r²SCAN run on Mg3Se2S (Immm, No. 71) finished: cell volume per atom = 19.5 Å³ per atom
HSE06 run on Ba2InPO6 (Fm-3m, No. 225) finished: cell volume per atom = 12.2 Å³ per atom
WC run on ScInAl2N4 (P2/m, No. 10), at 2 gigapascals finished: cell volume per atom = 10.0 Å³ per atom
r²SCAN run on Zn3In2F8 (C2/m) finished: cell volume per atom = 17.4 Å³ per atom
r²SCAN run on KHF2 (R-3m, No. 166) finished: cell volume per atom = 17.0 Å³ per atom; vs observed: KHF2 (I4/mcm): volume 13.68 Å³/atom (diffraction)
r²SCAN run on YCu4P2 (P4_2/mnm, No. 136) finished: cell volume per atom = 14.0 Å³ per atom
rVV10 run on C3HClTe3 (P2_1/c, No. 14), at 2 gigapascals finished: cell volume per atom = 20.9 Å³ per atom
optPBE-vdW run on Pb5CdSe6 (C2/m, No. 12) finished: cell volume per atom = 29.4 Å³ per atom
vdW-DF3-opt2 run on Ba2CaH6 (Fm-3m) finished: cell volume per atom = 16.6 Å³ per atom
LDA run on Rb2LiSi4As5Te2 (Cmc2_1, No. 36) finished: cell volume per atom = 26.3 Å³ per atom
r²SCAN run on NaAgMgGeO4 (Pc, No. 7) finished: cell volume per atom = 13.6 Å³ per atom
PET-OMat-S (machine-learned potential) run on LaPt2Al (R-3m, No. 166) finished: cell volume per atom = 21.2 Å³ per atom
r²SCAN run on NaLiCl2 (Amm2, No. 38) finished: cell volume per atom = 23.7 Å³ per atom
GGA-PBEsol run on Sc8SiC5 (I-4) finished: cell volume per atom = 14.1 Å³ per atom
r²SCAN run on CaAg5Zn2 (Immm, No. 71) finished: cell volume per atom = 19.2 Å³ per atom
AM05 run on NbTi2Si2C5 (P3m1) finished: cell volume per atom = 12.0 Å³ per atom
r²SCAN run on Cr11Si5 (Pm-3m) (remark: doubtful) finished: cell volume per atom = 11.9 Å³ per atom
GGA-PBEsol run on NbNi4Ga (C2/m, No. 12), (010) biaxial strain, ε = -1% finished: cell volume per atom = 12.0 Å³ per atom
r²SCAN+rVV10 run on Rb2ZrIBr5 (I4mm) finished: cell volume per atom = 34.8 Å³ per atom
GGA-PBEsol run on Si5C3 (Amm2, No. 38) finished: cell volume per atom = 12.2 Å³ per atom
r²SCAN run on Ca2Cu3ZnGe4 (P-4m2, No. 115) finished: cell volume per atom = 17.6 Å³ per atom
GGA-PBEsol run on Pt2B (Pnnm, No. 58) finished: cell volume per atom = 12.9 Å³ per atom
r²SCAN+rVV10 run on Ca3RhSb2 (Pnma, No. 62) finished: cell volume per atom = 27.1 Å³ per atom
mBEEF run on InGaAlSb3 (Cm, No. 8) finished: cell volume per atom = 31.0 Å³ per atom
revTPSS run on olivine-type Tm2ZnS4 finished: cell volume per atom = 23.1 Å³ per atom; vs observed: volume 23.21 Å³/atom (diffraction)
r²SCAN run on Li4Sr3Si2N6 (C2/m) finished: cell volume per atom = 12.2 Å³ per atom
r²SCAN+rVV10 run on BaS2F10 (C2/c) finished: cell volume per atom = 14.2 Å³ per atom
r²SCAN+rVV10 run on Ba4Se (Pm-3m, No. 221) finished: cell volume per atom = 55.3 Å³ per atom
r²SCAN run on Li2SnGeSe4 (I-42m, No. 121) finished: cell volume per atom = 23.5 Å³ per atom
r²SCAN+U run on CsNpBr6 (R-3m, No. 166) finished: cell volume per atom = 39.2 Å³ per atom
r²SCAN run on Ru2MoAl (Fm-3m, No. 225) finished: cell volume per atom = 14.1 Å³ per atom
GGA-PBEsol run on Ga4AlP4Sb (Imm2, No. 44) finished: cell volume per atom = 21.7 Å³ per atom